When a self-trapped electron in Li(NH3)BH4 in Pnma is calculated with r2SCAN+rVV10 (remark: no self-trapped carrier was found), the self-trapping energy is 0.00 eV.
When YMg9Zn3 in C2/m is calculated with r2SCAN, the occupation n_4d per Y atom is 2.9, the occupied Y 4d band center relative to the Fermi level is -1.30 eV, the occupation n_3d per Zn atom is 10 and the occupied Zn 3d band center relative to the Fermi level is -7.56 eV.
We ran r2SCAN on YFe5P3 in No. 62 and found that its elastic stiffness C44 is 93.0 GPa, its elastic stiffness C55 is 74.9 GPa and its elastic stiffness C66 is 92.6 GPa.
When YVF5 in C2/c is calculated with r2SCAN+U, the K/G is 2.68, the speed of longitudinal sound waves is 6.17 km/s, the transverse speed of sound is 3.08 km/s, the mean sound speed is 3.45 km/s, the Debye temp. is 416 K and the κ_min is 1.1 W/m-K.
We ran LDA on PbGe3 in No. 166 and found that its D(E) averaged from about 0.2 eV below to about 0.2 eV above E_F is 0.088 states/eV per atom, its shear modulus (VRH average) is 34.35 GPa, its Young's modulus (Voigt–Reuss–Hill average) is 85.67 GPa, its stiffness matrix element C11 is 106.4 GPa, its stiffness matrix element C12 is 33.70 GPa and its stiffness matrix element C13 is 28.66 GPa.
When a freestanding sheet of PdN2O6 in No. 14 (number of layers: 2) is calculated with rVV10, the cleavage energy E_cl is 0.38 J/m2.
We ran r2SCAN on YSc3Ir2 in Pmc21 and found that its computed fundamental gap including spin–orbit effects is 0.00 eV.
We ran LAK on chalcopyrite MgGeP2 and found that its optical transition energy (median) is 5.048 eV.
When VCrP in No. 189 is calculated with r2SCAN, the nearest-neighbour Cr–P distance is 2.25 Å and the nearest-neighbour V–P distance is 2.47 Å.
When WRe3 in No. 187 is calculated with r2SCAN, with independent particles, the 193 nm k value of the film is 3.14, the index of refraction of the film at 193 nm is 1.54 and the film thickness required to reach an optical density of 3 at 193 nm is 34 nm.
We ran HSE06 on GdMn2Si2 in I4/mmm and found that its computed VBM–CBM gap is 0.00 eV.
We ran r2SCAN+rVV10 on BaIn2Bi in No. 63 and found that its G-modulus is 17 GPa and its Young's modulus of elasticity is 43 GPa.
We ran r2SCAN + SOC on PbTe in No. 194 (remark: The undoped crystal's own electrons and holes change the coefficient by 10 μV/K or more up to 10²⁰ per cm³ at 300 K, up to 10²¹ at 600 K and up to 10²¹ at 900 K, and the second set's often at heavier doping and lower temperature too. Those values hang on the overlap, and on giving electrons and holes the same relaxation time. r2SCAN can close a real gap. HSE06 gives these bands no gap) and found that its relaxation-time-normalized electrical conductivity of the undoped crystal at 300 K is 12 ×10¹⁸ per Ω m s, its relaxation-time-normalized electrical conductivity of the undoped crystal at 600 K is 17 ×10¹⁸ per Ω m s and its relaxation-time-normalized electrical conductivity of the undoped crystal at 900 K is 25 ×10¹⁸ per Ω m s.
We ran r2SCAN + SOC on Mn2Co2Ni2InAl in No. 115 and found that its orbital moment of Co for c-axis magnetisation is 0.039 μB, its orbital moment of Ni for c-axis magnetisation is 0.024 μB, its orbital magnetic moment of cobalt with spins along the a axis is 0.039 μB and its orbital magnetic moment of nickel with spins along the a axis is 0.024 μB.
We ran PBEsol on Tl2Cu6Se3S in No. 8 and found that its maximum phonon frequency at Γ (simulation cell) is 292.2 1/cm.
When BiInAsP in No. 160 (1/1 superlattice) is calculated with PBEsol, the D(E) averaged from about 0.4 eV below to about 0.4 eV above E_F is 0.423 states/eV per atom.
We ran r2SCAN+U+rVV10 on C16H20MnN2O18 in P-1 and found that its average net Bader charge per N atom is 0.36 e, its average net Bader charge per H atom is 0.48 e, its average net Bader charge per Mn atom is 1.61 e, its average net Bader charge per C atom is 0.47 e and its average net Bader charge per O atom is -1.09 e.
When a vertical PdSe2/WSe2 heterostructure of monolayers is calculated with r2SCAN+rVV10, the E_b is 16.01 meV/Å^2, the interfacial distance is 3.375 Å and the interface dipole potential step is 0.067 eV.
When OsB2 in No. 194 is calculated with PET-OMAD-S (machine-learned potential), the stiffness matrix element C44 is 195.3 GPa, the Poisson's ratio from the Hill-averaged bulk and shear moduli is 0.264, the polycrystalline longitudinal sound velocity is 6.367 km/s, the transverse sound velocity v_t of the polycrystalline aggregate is 3.606 km/s and the Debye temperature Θ_D from the average sound velocity is 575.2 K. When OsB2 (orthorhombic OsB2 type, Pmmn) is measured, the Debye temperature is 539 K (calorimetric, heat capacity).
We ran r2SCAN on ZrNiIrIn in No. 216 and found that its log-log slope of magnetic moment versus volume is 1.18 and its bulk modulus is 178 GPa.
We ran r2SCAN+U shifted to the HSE06 gap on FrFe(SO4)2 in No. 147 and found that its RI at 589 nm (polarization ⊥ c) is 1.73 and its n (E ∥ c, λ = 589 nm) is 1.72.
When LiAc2WO6 in No. 14 is calculated with r2SCAN+U, the n-type DOS effective mass is 4.9 m_e, the effective density of states in the conduction band at 300 K is 2.7e+20 cm^-3, the energy offset of the next same-spin conduction band is 0.04 eV, the effective hole mass is 18 m_e, the density of states effective mass of holes is 17 m_e and the effective density of states for holes at T = 300 K is 1.7e+21 cm^-3.
When CuAl3O6 in No. 148 is calculated with r2SCAN, the volume per atom is 8.8 Å3/atom.
When LaMnGe2 in No. 11 is calculated with r2SCAN, the log-log slope of magnetic moment versus volume is 0.71 and the bulk modulus is 70.8 GPa.